Calculated properties

DFT (r2SCAN) gives SrAgIn [Pnma] a volume per atom of 27.1 Å³ per atom. DFT (r2SCAN) predicts that Ir2Rh4Sc2C [I4/mmm] has a theoretical band gap of 0.00 eV. DFT (r2SCAN) gives FeSc3La [Pm-3m] a ΔHf of 0.08 eV per atom. DFT (r2SCAN) gives RbCdS3C3N3 [P2_1/c] an electron effective mass mn* (density of states) of 2.7 m_e, an electron effective density of states (Nc) at room temperature of 1.1e+20 cm^-3, a gap to the next-higher conduction band of 0.00 eV, a mh of 5.9 m_e, a hole density-of-states effective mass of 6.8 m_e and a Nv at room temperature of 4.4e+20 cm^-3. DFT (PBEsol) predicts that Heusler SnMnCo2 has a ΔHf of -0.08 eV per atom. Experimentally, it has a formation enthalpy of -62.41 kJ/mol (powder, 298 K, high-temperature direct synthesis calorimetry). r2SCAN+rVV10 gives C5H5N5O (guanine) [P2_1/c] a volume per atom of 9.1 Å³ per atom. Measurements on it find a volume of 8.75 Å³/atom (120 K, diffraction). hybrid DFT (HSE06) gives Cr2LiK3Cl9 [P-3m1] a theoretical band gap of 0.55 eV. DFT (r2SCAN) gives In9Rh2Ba [P6/mmm] a bulk modulus K of 64 GPa. r2SCAN+SOC gives free holes in InCuTeS [R3m] (remark: The undoped crystal's own electrons and holes change the coefficient by 10 μV/K or more up to 10²¹ per cm³ at 300 K, up to 10²¹ at 600 K and up to 10²¹ at 900 K, and the second set's often at heavier doping and lower temperature too. Those values, of which some even have their sign reversed, hang on the overlap, and on giving electrons and holes the same relaxation time. r2SCAN can close a real gap. HSE06 gives these bands no gap) a Seebeck coefficient at room temperature and a carrier concentration of 1e+18 cm⁻³ of -13 μV K⁻¹, a Seebeck coefficient at room temperature and a carrier concentration of 1e+19 cm⁻³ of -13 μV K⁻¹, a Seebeck coefficient at room temperature and a carrier concentration of 1e+20 cm⁻³ of -12 μV K⁻¹ and a Seebeck coefficient at room temperature and a carrier concentration of 1e+21 cm⁻³ of 13 μV K⁻¹. DFT (r2SCAN) predicts that the (100) surface of L12 Fe3Ge (terminated by 2 Fe, with FeGe beneath) has an E_vac − EF of 4.69 eV. DFT (r2SCAN) predicts that Pd8Ga2Te [C2/m] has an interband contribution to ε2 at 0.5 eV of 68, an interband contribution to ε2 at 0.75 eV of 41, an interband contribution to ε2 at 1 eV of 30, an interband contribution to ε2 at 1.25 eV of 24, an interband contribution to ε2 at 1.5 eV of 22 and an interband contribution to ε2 at 2 eV of 17. hybrid DFT (HSE06) predicts that Al2SnO5 [Cmcm] has a theoretical smallest valence-to-conduction band separation at the same k-point of 5.22 eV. r2SCAN+rVV10 predicts that BeCeBaSe4 [P2_1/m] has a volume per atom of 25.8 Å³ per atom. HSEsol predicts that TaNiAl [Imma] has a softest optical mode frequency at q = 0 (negative if unstable) of 69.63 cm-1. r2SCAN+rVV10 predicts that Ta3S2 [I4/mmm] has an elastic stiffness constant C11 of 345 GPa, an elastic stiffness constant C12 of 109 GPa, an elastic stiffness constant C13 of 21.8 GPa, an elastic stiffness constant C33 of 50.5 GPa, an elastic stiffness constant C44 of 33.8 GPa and an elastic stiffness constant C66 of 138 GPa. DFT (r2SCAN) gives PdSrO3 [P6_3mc] a band gap pressure coefficient of -14.1 meV/GPa, a theoretical dE_g/d ln V of 0.97 eV, a theoretical direct band gap deformation potential ∂Eg,dir/∂ln V of -0.48 eV and an inverse volume compressibility of 69.2 GPa. DFT (r2SCAN) predicts that In8RuLa2 [P4/mmm] has a R(450 nm) of 60 %, a R(550 nm) of 62 %, a R(633 nm) of 64 % and a R(650 nm) of 65 %. hybrid DFT (HSE06) predicts that O at the Br position (O_Br) in ThNBr (thorium nitride bromide) [P4/nmm] has a (+1/-1) CTL above the VBM of 1.21 eV and a (+1/-1) CTL below the CBM of 2.42 eV. DFT (r2SCAN) predicts that CuIr2Sc4 [R-3m] has a mean ε2 over 800–2500 nm (interband only, no Drude term) of 22. DFT (r2SCAN) predicts that TlNaGeO4 [Pnma] has a Vzz(Ge) of -4.89 ×10²¹ V/m², a Ge quadrupolar asymmetry parameter ηQ of 0.67, an unsigned quadrupole coupling constant (QCC) of Ge of 23.2 MHz and a highest-frequency Ge NQR line of 3.72 MHz. r2SCAN+rVV10 predicts that MgAgBr3 [P-31m] has a volume per atom of 26.4 Å³ per atom. r2SCAN+rVV10 predicts that C14H14O2Se2 [P-1] has a ΔHf of -0.12 eV per atom. DFT (r2SCAN) gives NbCu2Ge [P4/mmm] an electron occupation of the 4p subshell per germanium atom of 3.0 and a barycentre of the filled part of the Ge 4p band referenced to the Fermi energy of -4.06 eV. DFT (r2SCAN) predicts that RhVO4 (rhodium vanadate) [Cmmm] has a Fermi-level DOS projected onto Rh 4d orbitals (per eV per Rh atom) of 0.68, a Fermi-level DOS projected onto V 3d orbitals (per eV per V atom) of 0.88 and a Fermi-level DOS projected onto O 2p orbitals (per eV per O atom) of 0.19. r2SCAN+rVV10 gives Pb2TlNaCl6 [R3] a ΔHf of -1.49 eV per atom. DFT (PBEsol) predicts that ZnHg2O3 [Cmc2_1] (remark: doubtful) has a transverse elastic wave velocity in the polycrystal of 1.119 km s⁻¹ and a Debye temperature derived from elastic moduli of 152.6 K. the RPA on formation and cohesion (on r2SCAN's orbitals) gives InSc [P4/mmm] (remark: from fcc In) a formation energy in the random phase approximation of -0.469 eV per atom. r2SCAN+rVV10 gives Mn2SeBr2 [R-3m] a ΔHf of -1.09 eV per atom. r2SCAN+rVV10 gives monoclinic NbSe3(001) on top of orthorhombic Al2TiO5(010) (remark: this method failed a lab check: work of separation) a work of interfacial separation of 0.597 J/m². DFT (r2SCAN) gives amorphous Co83Nb17 (remark: a learned potential made the glass) a volumetric mass density of 8.912 g/cm³, a mean number of nearest neighbours of 12.5, an average bond distance of 2.584 angstrom and a formation energy E_f of 0.0862 eV per atom. DFT (PBEsol) gives MgTiO3 (magnesium titanate) [Pnma] (lattice fixed to that of MgSiO3) a softest optical mode frequency at q = 0 (negative if unstable) of -97.64 cm-1, a mean electronic dielectric constant ε∞ of 6.037 and a polarization-averaged long-wavelength refractive index of 2.457. Measurements on unstrained MgTiO3 (geikielite (hexagonal), R-3) find a refractive index of 2.19 (mean index). hybrid DFT (HSE06) predicts that W at the Te position (W_Te) in a-Te33.33O66.67 (remark: this method missed its lab check; a learned potential made the glass; only 3 of 6 sites gave a value) has a standard deviation over sites of the vertical charge transition level above the VBM, charge +2 to +1 of 0.20 eV.